PBEsol, harmonic gives LiRh2Sb [Fm-3m, No. 225] (element: Sb) a lowest optical phonon at Γ (negative if imaginary) by PBEsol of 169 cm⁻¹, a highest phonon at Γ without the LO shift by PBEsol of 399 cm⁻¹, a lowest phonon among the waves that double the cell (negative if imaginary) by PBEsol of 95 cm⁻¹, a most imaginary phonon (negative, or 0 if there is none) by PBEsol of 0 cm⁻¹, a top of the phonon spectrum by PBEsol of 405 cm⁻¹ and a mean phonon frequency by PBEsol of 216 cm⁻¹.

PBEsol, harmonic gives SrTa2O6 [P4/mmm] a lowest optical phonon at Γ (negative if imaginary) by PBEsol of 64 cm⁻¹, a highest phonon at Γ without the LO shift by PBEsol of 894 cm⁻¹, a lowest phonon among the waves that double the cell (negative if imaginary) by PBEsol of -20 cm⁻¹, a most imaginary phonon (negative, or 0 if there is none) by PBEsol of -20 cm⁻¹ and a top of the phonon spectrum by PBEsol of 978 cm⁻¹.

PBEsol, harmonic gives Ba3AsN [P6_3/m, No. 176] a lowest optical phonon at Γ (negative if imaginary) by PBEsol of 34 cm⁻¹, a highest phonon at Γ without the LO shift by PBEsol of 457 cm⁻¹, a lowest phonon among the waves that double the cell (negative if imaginary) by PBEsol of -15 cm⁻¹, a most imaginary phonon (negative, or 0 if there is none) by PBEsol of -15 cm⁻¹ and a top of the phonon spectrum by PBEsol of 457 cm⁻¹.

PBEsol, harmonic gives chalcopyrite lithium indium telluride a lowest optical phonon at Γ (negative if imaginary) by PBEsol of 39 cm⁻¹, a highest phonon at Γ without the LO shift by PBEsol of 327 cm⁻¹, a lowest phonon among the waves that double the cell (negative if imaginary) by PBEsol of 26 cm⁻¹, a most imaginary phonon (negative, or 0 if there is none) by PBEsol of 0 cm⁻¹, a highest phonon by PBEsol of 328 cm⁻¹ and a mean phonon frequency by PBEsol of 151 cm⁻¹.

In experiments on Ba2YNbO6 (Fm-3m), the highest zone-centre phonon is 806 cm⁻¹ (powder, Raman). PBEsol, harmonic gives double perovskite BYNO a lowest optical phonon at Γ (negative if imaginary) by PBEsol of -102 cm⁻¹, a highest phonon at Γ without the LO shift by PBEsol of 805 cm⁻¹, a lowest phonon among the waves that double the cell (negative if imaginary) by PBEsol of -67 cm⁻¹, a most imaginary phonon (negative, or 0 if there is none) by PBEsol of -102 cm⁻¹ and a top of the phonon spectrum by PBEsol of 805 cm⁻¹.

PBEsol, harmonic gives eta-MgZn2 a lowest optical phonon at Γ (negative if imaginary) by PBEsol of 78 cm⁻¹, a highest phonon at Γ without the LO shift by PBEsol of 270 cm⁻¹, a lowest phonon among the waves that double the cell (negative if imaginary) by PBEsol of 49 cm⁻¹, a most imaginary phonon (negative, or 0 if there is none) by PBEsol of 0 cm⁻¹, a top of the phonon spectrum by PBEsol of 270 cm⁻¹ and a mean phonon frequency by PBEsol of 155 cm⁻¹.

PBEsol, harmonic predicts that NaLaS4 [P4/nbm, No. 125] (element: Na) has a lowest optical phonon at Γ (negative if imaginary) by PBEsol of 19 cm⁻¹, a highest phonon at Γ without the LO shift by PBEsol of 481 cm⁻¹, a lowest phonon among the waves that double the cell (negative if imaginary) by PBEsol of 30 cm⁻¹, a most imaginary phonon (negative, or 0 if there is none) by PBEsol of 0 cm⁻¹, a top of the phonon spectrum by PBEsol of 481 cm⁻¹ and a mean phonon frequency by PBEsol of 186 cm⁻¹.

PBEsol, harmonic predicts that beta-erbium disilicate has a lowest optical phonon at Γ (negative if imaginary) by PBEsol of 88 cm⁻¹, a highest phonon at Γ without the LO shift by PBEsol of 1066 cm⁻¹, a lowest phonon among the waves that double the cell (negative if imaginary) by PBEsol of 55 cm⁻¹, a most imaginary phonon (negative, or 0 if there is none) by PBEsol of 0 cm⁻¹, a top of the phonon spectrum by PBEsol of 1131 cm⁻¹ and a mean phonon frequency by PBEsol of 435 cm⁻¹.

PBEsol, harmonic gives MgZrI4 [P3m1] a lowest optical phonon at Γ (negative if imaginary) by PBEsol of 12 cm⁻¹, a highest phonon at Γ without the LO shift by PBEsol of 311 cm⁻¹, a lowest phonon among the waves that double the cell (negative if imaginary) by PBEsol of 7 cm⁻¹, a most imaginary phonon (negative, or 0 if there is none) by PBEsol of 0 cm⁻¹, a top of the phonon spectrum by PBEsol of 323 cm⁻¹ and a mean phonon frequency by PBEsol of 125 cm⁻¹.

PBEsol, harmonic gives KF3 [R-3m] a lowest optical phonon at Γ (negative if imaginary) by PBEsol of 107 cm⁻¹, a highest phonon at Γ without the LO shift by PBEsol of 470 cm⁻¹, a lowest phonon among the waves that double the cell (negative if imaginary) by PBEsol of 50 cm⁻¹, a most imaginary phonon (negative, or 0 if there is none) by PBEsol of 0 cm⁻¹, a top of the phonon spectrum by PBEsol of 643 cm⁻¹ and a mean phonon frequency by PBEsol of 205 cm⁻¹.

PBEsol, harmonic predicts that PdSiSe [P2_13, No. 198] has a lowest optical phonon at Γ (negative if imaginary) by PBEsol of 111 cm⁻¹, a highest phonon at Γ without the LO shift by PBEsol of 344 cm⁻¹, a lowest phonon among the waves that double the cell (negative if imaginary) by PBEsol of 73 cm⁻¹, a most imaginary phonon (negative, or 0 if there is none) by PBEsol of 0 cm⁻¹, a top of the phonon spectrum by PBEsol of 365 cm⁻¹ and a mean phonon frequency by PBEsol of 217 cm⁻¹.

PBEsol, harmonic predicts that ordered Cs0.5Na0.5AcO2 [P3m1, No. 156] has a lowest optical phonon at Γ (negative if imaginary) by PBEsol of 23 cm⁻¹, a highest phonon at Γ without the LO shift by PBEsol of 401 cm⁻¹, a lowest phonon among the waves that double the cell (negative if imaginary) by PBEsol of 8 cm⁻¹, a most imaginary phonon (negative, or 0 if there is none) by PBEsol of 0 cm⁻¹, a top of the phonon spectrum by PBEsol of 449 cm⁻¹ and a mean phonon frequency by PBEsol of 190 cm⁻¹.

PBEsol, harmonic predicts that Tl2ThSnTe4 [C2/m] has a lowest optical phonon at Γ (negative if imaginary) by PBEsol of 37 cm⁻¹, a highest phonon at Γ without the LO shift by PBEsol of 137 cm⁻¹, a lowest phonon among the waves that double the cell (negative if imaginary) by PBEsol of 26 cm⁻¹, a most imaginary phonon (negative, or 0 if there is none) by PBEsol of 0 cm⁻¹, a top of the phonon spectrum by PBEsol of 150 cm⁻¹ and a mean phonon frequency by PBEsol of 74 cm⁻¹.

PBEsol, harmonic predicts that Li3InCl6 (lithium indium chloride) [Fmmm, No. 69] has a lowest optical phonon at Γ (negative if imaginary) by PBEsol of 47 cm⁻¹, a highest phonon at Γ without the LO shift by PBEsol of 358 cm⁻¹, a lowest phonon among the waves that double the cell (negative if imaginary) by PBEsol of 20 cm⁻¹, a most imaginary phonon (negative, or 0 if there is none) by PBEsol of 0 cm⁻¹, a top of the phonon spectrum by PBEsol of 379 cm⁻¹ and a mean phonon frequency by PBEsol of 180 cm⁻¹.

PBEsol, harmonic predicts that Pd2AgH2 [I4/mmm, No. 139] (element: H) has a lowest optical phonon at Γ (negative if imaginary) by PBEsol of 91 cm⁻¹, a highest phonon at Γ without the LO shift by PBEsol of 528 cm⁻¹, a lowest phonon among the waves that double the cell (negative if imaginary) by PBEsol of 51 cm⁻¹, a most imaginary phonon (negative, or 0 if there is none) by PBEsol of 0 cm⁻¹, a top of the phonon spectrum by PBEsol of 684 cm⁻¹ and a mean phonon frequency by PBEsol of 265 cm⁻¹.

PBEsol, harmonic predicts that Rh2BeH2 [I4/mmm] (element: H) has a lowest optical phonon at Γ (negative if imaginary) by PBEsol of 96 cm⁻¹, a highest phonon at Γ without the LO shift by PBEsol of 900 cm⁻¹, a lowest phonon among the waves that double the cell (negative if imaginary) by PBEsol of 65 cm⁻¹, a most imaginary phonon (negative, or 0 if there is none) by PBEsol of 0 cm⁻¹, a top of the phonon spectrum by PBEsol of 913 cm⁻¹ and a mean phonon frequency by PBEsol of 393 cm⁻¹.

PBEsol, harmonic gives LuCuSi [P-6m2, No. 187] a lowest optical phonon at Γ (negative if imaginary) by PBEsol of 136 cm⁻¹, a highest phonon at Γ without the LO shift by PBEsol of 356 cm⁻¹, a lowest phonon among the waves that double the cell (negative if imaginary) by PBEsol of -30 cm⁻¹, a most imaginary phonon (negative, or 0 if there is none) by PBEsol of -30 cm⁻¹ and a top of the phonon spectrum by PBEsol of 368 cm⁻¹.

PBEsol, harmonic predicts that Ta2N3 [P-4m2, No. 115] (element: N, at: M) has a lowest optical phonon at Γ (negative if imaginary) by PBEsol of 129 cm⁻¹, a highest phonon at Γ without the LO shift by PBEsol of 786 cm⁻¹, a lowest phonon among the waves that double the cell (negative if imaginary) by PBEsol of 80 cm⁻¹, a most imaginary phonon (negative, or 0 if there is none) by PBEsol of 0 cm⁻¹, a top of the phonon spectrum by PBEsol of 809 cm⁻¹ and a mean phonon frequency by PBEsol of 418 cm⁻¹.

In the lab, K2SiF6 (cubic, Fm-3m) shows a highest zone-centre phonon of 722 cm⁻¹ (powder, infrared and INS). PBEsol, harmonic gives K2SiF6 [P-3m1] a lowest optical phonon at Γ (negative if imaginary) by PBEsol of 73 cm⁻¹, a highest phonon at Γ without the LO shift by PBEsol of 703 cm⁻¹, a lowest phonon among the waves that double the cell (negative if imaginary) by PBEsol of 24 cm⁻¹, a most imaginary phonon (negative, or 0 if there is none) by PBEsol of 0 cm⁻¹, a top of the phonon spectrum by PBEsol of 788 cm⁻¹ and a mean phonon frequency by PBEsol of 304 cm⁻¹.

PBEsol, harmonic predicts that cubic perovskite cesium calcium fluoride has a lowest optical phonon at Γ (negative if imaginary) by PBEsol of 85 cm⁻¹, a highest phonon at Γ without the LO shift by PBEsol of 359 cm⁻¹, a lowest phonon among the waves that double the cell (negative if imaginary) by PBEsol of 55 cm⁻¹, a most imaginary phonon (negative, or 0 if there is none) by PBEsol of 0 cm⁻¹, a top of the phonon spectrum by PBEsol of 446 cm⁻¹ and a mean phonon frequency by PBEsol of 185 cm⁻¹.

PBEsol, harmonic gives TiNb2Ge2 [P4/mbm, No. 127] (element: Ge) a lowest optical phonon at Γ (negative if imaginary) by PBEsol of 109 cm⁻¹, a highest phonon at Γ without the LO shift by PBEsol of 323 cm⁻¹, a lowest phonon among the waves that double the cell (negative if imaginary) by PBEsol of 83 cm⁻¹, a most imaginary phonon (negative, or 0 if there is none) by PBEsol of 0 cm⁻¹, a top of the phonon spectrum by PBEsol of 323 cm⁻¹ and a mean phonon frequency by PBEsol of 208 cm⁻¹.

PBEsol, harmonic predicts that Ba2AuBi [Fm-3m, No. 225] (element: Au) has a lowest optical phonon at Γ (negative if imaginary) by PBEsol of 33 cm⁻¹, a highest phonon at Γ without the LO shift by PBEsol of 86 cm⁻¹, a lowest phonon among the waves that double the cell (negative if imaginary) by PBEsol of 26 cm⁻¹, a most imaginary phonon (negative, or 0 if there is none) by PBEsol of 0 cm⁻¹, a top of the phonon spectrum by PBEsol of 108 cm⁻¹ and a mean phonon frequency by PBEsol of 59 cm⁻¹.

PBEsol, harmonic predicts that RbBiHf2O6 [R3, No. 146] has a lowest optical phonon at Γ (negative if imaginary) by PBEsol of 76 cm⁻¹, a highest phonon at Γ without the LO shift by PBEsol of 782 cm⁻¹, a lowest phonon among the waves that double the cell (negative if imaginary) by PBEsol of 45 cm⁻¹, a most imaginary phonon (negative, or 0 if there is none) by PBEsol of 0 cm⁻¹, a top of the phonon spectrum by PBEsol of 789 cm⁻¹ and a mean phonon frequency by PBEsol of 286 cm⁻¹.

PBEsol, harmonic gives ZrRh2Be [Fm-3m, No. 225] (element: Be) a lowest optical phonon at Γ (negative if imaginary) by PBEsol of 190 cm⁻¹, a highest phonon at Γ without the LO shift by PBEsol of 308 cm⁻¹, a lowest phonon among the waves that double the cell (negative if imaginary) by PBEsol of 89 cm⁻¹, a most imaginary phonon (negative, or 0 if there is none) by PBEsol of 0 cm⁻¹, a top of the phonon spectrum by PBEsol of 381 cm⁻¹ and a mean phonon frequency by PBEsol of 206 cm⁻¹.